Computed values

When LiNb0.25Ta0.75O3 (alloy, R3c) is measured, the band gap is 4.18 eV (diffuse reflectance).
Task: estimate the HSE result for Li₄NbO₁₂Ta₃ [R3].
Answer: calculated Eg 5.21 eV

Q: What does r²SCAN give for La₂O₇TaY [Cmcm]?
A: The bulk modulus B0 is 151 GPa.

Task: estimate the r²SCAN result for NaLiSr2H6 [Fm-3m].
Answer: heat of formation -0.48 eV per atom

Q: What does TASK give for RbGaH4 [F-43m] (+1% biaxial strain in the (111) plane)?
A: The calculated Eg is 7.09 eV.